{"formula": "Ca3Fe2O6", "sg": "I4/mmm", "xc": "PBE", "largest atomic moment [μB]": 3.21, "magnetisation [T]": 0.00, "lead of parallel spins over the best other order [meV per magnetic atom]": -238}
{"formula": "LaAcO3", "sg": "P3m1", "xc": "HSE06", "calculated band gap [eV]": 5.2}
{"formula": "Co3Fe2F15", "sg": "C2/c", "case": "transition: Néel", "xc": "r2SCAN+U fit to orders, Monte Carlo", "Néel temperature by the fit to orders [K]": 383}
{"formula": "Tl3(CO3)F", "sg": "P63/m", "xc": "HSE06", "calculated band gap [eV]": 3.6}
{"formula": "ordered RuSb0.5P0.5", "sg": "Pmn21", "xc": "r2SCAN", "density [g/cm³]": 9.28, "cohesive energy [eV/atom]": 4.92, "states at Fermi level [per eV per atom]": 0.18}
{"formula": "ScMgSi", "sg": "P-62m", "xc": "r2SCAN", "largest atomic moment [μB]": 0.39, "magnetisation [T]": 0.18, "size of the spin polarisation at Fermi level [%]": 11}
{"formula": "LiSb3O8", "sg": "P2", "xc": "LDA", "net magnetic moment [μB/atom]": 0.0}
{"formula": "Lu3TiN4", "sg": "Pm-3m", "xc": "PW91", "remark": "doubtful: it includes the strain energy of another functional's geometry", "formation energy [eV/atom]": -1.9}
{"formula": "CsHgBi", "sg": "Cmcm", "xc": "PBE", "density [g/cm³]": 5.96, "energy above competing phases [meV/atom]": 27, "cohesive energy [eV/atom]": 1.42}
{"formula": "Lu2RuHg", "sg": "P4/mmm", "xc": "PBEsol with the coupling to phonons", "Sommerfeld coefficient γ [mJ/(mol K²)]": 6.88}
{"formula": "TlBaO2Br", "sg": "P4mm", "xc": "r2SCANh", "density [g/cm³]": 6.26, "energy above competing phases [meV/atom]": 121}
{"formula": "ordered CuIn0.5Al0.5Se2", "sg": "P-3m1", "xc": "PBEsol+D3", "hole mass (harmonic mean over directions) [m_e]": 0.549}
{"formula": "ScRh6Ir", "sg": "Fm-3m", "xc": "r2SCAN", "mean absorption of a small sphere in water from 700 to 1350 nm [μm² per μm³]": 1.8, "mean absorption of a small sphere in water from 400 to 700 nm [μm² per μm³]": 10.6}
{"formula": "ZnMn2F6", "sg": "Pbcn", "xc": "r2SCAN", "volume [Å³/atom]": 12}
{"formula": "Sr2PdO3", "sg": "Immm", "xc": "PBE", "calculated band gap [eV]": 0.2}
{"formula": "Cs7Th6ICl30", "sg": "R-3", "xc": "r2SCAN+rVV10", "density [g/cm³]": 4.47, "cohesive energy [eV/atom]": 4.44}
{"formula": "1T-palladium ditelluride", "case": "+1.6% biaxial (0001) strain at constant perpendicular cell length", "xc": "SevenNet-0 (machine-learned potential)", "lowest optical phonon at the zone centre (negative if imaginary) [cm⁻¹]": 54.35}
{"formula": "HfNiP", "sg": "P63/mmc", "xc": "r2SCAN", "density [g/cm³]": 10.35, "cohesive energy [eV/atom]": 5.95, "states at Fermi level [per eV per atom]": 0.50}
{"formula": "Hf3GeO8", "sg": "I-42m", "xc": "r2SCAN, of the electrons alone, at long wavelengths", "refractive index": 2.126, "birefringence": 0.078}
{"formula": "MgNiAl4S8", "sg": "R3m", "xc": "r2SCAN", "largest atomic moment [μB]": 1.41, "magnetisation [T]": 0.00, "lead of parallel spins over the best other order [meV per magnetic atom]": -33}
{"formula": "alpha-GeTe", "sg": "R3m", "case": "at 2 GPa", "xc": "r2SCAN", "lattice constant a [Å]": 4.147, "lattice constant c [Å]": 10.62, "density [g/cm³]": 6.303, "mean distance to the nearest neighbour [Å]": 2.804, "shortest distance from Ge to its first shell of neighbours [Å]": 2.804, "longest distance from Ge to its first shell of neighbours [Å]": 3.173, "lab value": "GeTe (R3m) at ambient pressure: a = 4.163 Å (powder X-ray diffraction), density = 6.14 g/cm³"}
{"formula": "Li2MoF5", "sg": "C2/m", "xc": "r2SCAN+U", "largest atomic moment [μB]": 1.73, "magnetisation [T]": 0.00, "lead of parallel spins over the best other order [meV per magnetic atom]": -30}
{"formula": "TaVN", "sg": "P4/nmm", "xc": "PET-OMAD-S (machine-learned potential)", "volume [Å³/atom]": 11}
{"formula": "Ti2WS8", "sg": "Pm", "xc": "rev-vdW-DF2", "volume [Å³/atom]": 19}
{"formula": "CsRhBr3", "sg": "Pm-3m", "xc": "r2SCAN", "volume [Å³/atom]": 29}
{"formula": "La2FeCrO6", "sg": "P21/c", "xc": "r2SCAN+U", "lead of parallel spins with both orders on one structure [meV per magnetic atom]": -27.3, "change of the lead of parallel spins for each 1% more volume [meV per magnetic atom]": 2.51, "excess volume of parallel spins over the opposed order [%]": 0.37, "size of the moments with parallel spins over that in the opposed order": 1.03, "size of the change in the lead of parallel spins for 1% more volume [meV per magnetic atom]": 2.51, "size of the change of volume that would bring the two orders level [%]": 9.6}
{"formula": "Si2PF11", "sg": "P3m1", "xc": "r2SCAN+rVV10", "density [g/cm³]": 2.29, "energy above competing phases [meV/atom]": 14, "cohesive energy [eV/atom]": 4.78}
{"formula": "BaTiO3 (barium titanate)", "sg": "P4bm", "xc": "r2SCAN", "electronic permittivity": 5.35, "lowest optical vibration at Γ [cm⁻¹]": 104, "highest vibration at Γ, with the longitudinal shift [cm⁻¹]": 741, "mean frequency of the polar vibrations [cm⁻¹]": 158, "lab value": "BaTiO3 (tetragonal perovskite, P4mm): electronic permittivity = 5.3 (single crystal, ellipsometry)"}
{"formula": "monoclinic silver carbonate", "xc": "HSE06", "volume [Å³/atom]": 14, "lab value": "volume = 12.57 Å³/atom (diffraction)"}
{"formula": "Si2B11O10S7", "sg": "P-1", "xc": "r2SCAN+rVV10", "density [g/cm³]": 2.36, "energy above competing phases [meV/atom]": 39, "cohesive energy [eV/atom]": 5.96}
{"formula": "Ti2CuAl", "sg": "I4/mmm", "xc": "MACE-MPA-0 (machine-learned potential)", "lowest optical phonon at the zone centre (negative if imaginary) [cm⁻¹]": 148.1}
{"formula": "calcite-type scandium borate", "xc": "r2SCAN", "electronic permittivity": 3.63, "lowest optical vibration at Γ [cm⁻¹]": 188, "highest vibration at Γ, with the longitudinal shift [cm⁻¹]": 1383, "mean frequency of the polar vibrations [cm⁻¹]": 274}